DFT results

As measured, TiAl (P4/mmm) has a formation enthalpy of -72.7 kJ/mol. MS2 gives gamma TiAl (remark: doubtful: it includes the strain energy of another functional's geometry) an E_f of -0.42 eV/atom.
r2SCAN+D4 predicts that ordered As2Te1.5S1.5 (Cm, monoclinic) (remark: doubtful) has a directional harmonic mean hole mass ⟨1/m_h*⟩⁻¹ of 0.594 mₑ.
r2SCAN+rVV10 with HSE06 band edges gives a TiAlN2 (001) [rock salt (100)] contact on RbLaO2 (10-14) (remark: this method failed a lab check: a barrier's change between two metals on one substrate) an n-type barrier height of 0.66 eV and a p-type barrier height of 4.09 eV.
r2SCAN+rVV10 gives C10H28ClN5O11S (C2, monoclinic) a conduction-band density-of-states effective mass of 22 mₑ, an effective conduction band density of states (300 K) of 2.6e+21 cm^-3, an energy of the next conduction band above the lowest one of 1.10 eV, a m*_DOS,h of 21 mₑ, a VB effective density of states at room temperature of 2.3e+21 cm^-3 and an energy separation ΔE to the next valence band of 0.31 eV.
DFT (r2SCAN) predicts that Fr2Pb2Ge2O7 (P-3m1, trigonal) has a conduction-band density-of-states effective mass of 1.2 mₑ, an effective conduction band density of states (300 K) of 3.5e+19 cm^-3, an energy of the next conduction band above the lowest one of 1.34 eV, a valence-band hole effective mass of 5.3 mₑ, a m*_DOS,h of 16 mₑ and a VB effective density of states at room temperature of 1.7e+21 cm^-3.
DFT (r2SCAN) predicts that ordered Mg0.5Hg0.5S (P3m1, trigonal) has an E_f of -0.94 eV/atom.
DFT (r2SCAN) gives Sr3B2N4 (Pm-3m, cubic) a shortest B–N bond length of 1.34 angstrom and a shortest Sr–N bond length of 2.48 angstrom.
DFT (r2SCAN) gives CaNb2O4 (calcium niobium oxide) (Pbcm, orthorhombic) a 1D u_rms(Ca) at 298 K of 0.073 angstrom, a 1D u_rms(Nb) at 298 K of 0.047 angstrom and a 1D u_rms(O) at 298 K of 0.065 angstrom.
DFT (r2SCAN) gives intermetallic BaCuZnGa (R3m, rhombohedral) a main component V_zz of the EFG tensor at Ga of 2.83 ×10²¹ V/m², an EFG asymmetry parameter η at the Ga site of 0.00, a magnitude of e²qQ/h at the Ga site of 11.7 MHz and a max. NQR freq. (Ga) of 5.85 MHz.
r2SCAN+D3(BJ) predicts that HfZrSeO5 (Pm) (-0.5% uniaxial strain along [010]) (remark: doubtful) has a directional harmonic mean hole mass ⟨1/m_h*⟩⁻¹ of 0.634 mₑ.
DFT (r2SCAN) gives intermetallic MnRuPtAl (F-43m, cubic) a 3p-projected electron count per Al site in the occupied bands of 2.3 and a mean energy of the filled aluminum 3p states measured from the Fermi level of -4.18 eV.
DFT (r2SCAN) predicts that Heusler LaAu2In (Fm-3m, cubic) has a shortest Au–In bond length of 3.12 angstrom and a shortest La–Au bond length of 3.12 angstrom.
DFT-PBEsol predicts that Cd7HgSe8 (P3m1) has a min. optical phonon freq. at Γ (imag. as negative) of 15.29 cm⁻¹, a directionally averaged lattice thermal conductivity κ_L at room temperature of 2.731 W/(m·K), a lattice thermal conductivity κ_⊥ (normal to c) at room temperature of 3.040 W/(m·K), a c-axis component of the lattice thermal conductivity tensor at room temperature of 2.112 W/(m·K) and a directionally averaged lattice thermal conductivity at room temperature without isotope scattering of 2.775 W/(m·K).
Measurements on CsCeCdSe3 (Cmcm) find a = 4.388, b = 15.758, c = 11.424 Å (153 K, diffraction, on the paper's own axes). rVV10 predicts that CsCeCdSe3 (Cmcm) has an a of 4.434 angstrom, a cell length b of 15.767 angstrom and a unit-cell parameter c of 11.511 angstrom.
DD-RSH-CAM predicts that a missing O atom (V_O) in SrMoO4 (strontium molybdenum oxide) (P21/c, monoclinic) (atomic position 4e: 0.12, 0.65, 0.61) (remark: further charges may be stable) has a (2+/+) double donor level above the valence band of 4.89 eV, a (2+/+) double donor level below the conduction band of 2.82 eV, a (+/0) donor level above the valence band of 5.50 eV and a (+/0) donor level below the conduction band of 2.21 eV.
hybrid DFT (HSE06) gives Co2VSe4 (Cm) a theoretical energy gap of 0.00 eV.
DFT (r2SCAN) gives intermetallic Zr6MnAl2 (P-62m, hexagonal) an avg. Bader charge (Zr) of 0.80 e, an avg. Bader charge (Mn) of -1.83 e and an avg. Bader charge (Al) of -1.47 e.
hybrid DFT (HSE06) predicts that CdSiN2 (I-42d, tetragonal) has a theoretical energy gap of 3.01 eV.
DFT (r2SCAN) gives LaFeAsO (P4/nmm, tetragonal) an E_f of -2.01 eV/atom.
DFT (r2SCAN) gives intermetallic Au6Zn8Ga (R-3, rhombohedral) (remark: metallic, and in good metals electrons carry most of the heat) a Pugh ratio (K/G) of 3.85, a longitudinal acoustic velocity of 3.61 km s⁻¹, a transverse sound velocity of 1.59 km s⁻¹, an average sound speed v_avg of 1.79 km s⁻¹, a θ_Debye of 206 K and a minimum phonon thermal conductivity of 0.57 W/(m·K).
DFT (r2SCAN) gives Zn2Ga7Al2 (C2/m) a 3p-projected electron count per Al site in the occupied bands of 2.0 and a mean energy of the filled aluminum 3p states measured from the Fermi level of -4.59 eV.
r2SCAN+rVV10 predicts that ordered GeSe0.5S0.5 (Pmc21, orthorhombic) (evaluated at temperature T = 600 K) has a median speed of the phonons responsible for heat conduction along the hardest heat-flow direction of 1.4 km s⁻¹ and a median heat-carrier lifetime in the least thermally conductive direction of 15 ps.
DFT (r2SCAN) gives ordered YIn0.75Ga0.25 (Pmm2, orthorhombic) an elastic stiffness constant C11 of 101 GPa, an elastic stiffness constant C12 of 53.6 GPa, an elastic stiffness constant C13 of 35.0 GPa, an elastic stiffness constant C22 of 89.5 GPa, an elastic stiffness constant C23 of 37.4 GPa and an elastic stiffness constant C33 of 133 GPa.
r2SCAN+rVV10 gives Rb2CeSc2S6 (rubidium cerium scandium sulfide) (C2/m, monoclinic) (evaluated at temperature T = 300 K) a percentage ratio of third-order to harmonic forces under classical thermal sampling of 19, a Γ_4ph as a percentage of Γ_total for heat-carrying phonons of 7 and a coherences' conductivity κ_C as a percentage of total lattice thermal conductivity of 7.